Computed values

compound	space group	case	expt.	method	remark	result
cubic Cu (111) grown on rhombohedral CaSnO₃ (0001)	-	-	-	r2SCAN+rVV10	this method failed a lab check: work of separation	separation work 0.573 J/m^2
orthorhombic Y₃Ir (010) surface	Pnma, #62	9.2 Å thick film	bulk Y3Ir (Pnma): band gap = 0 eV (metallic, no gap)	HSE06 hybrid DFT	-	calculated band gap E_g 0.00 eV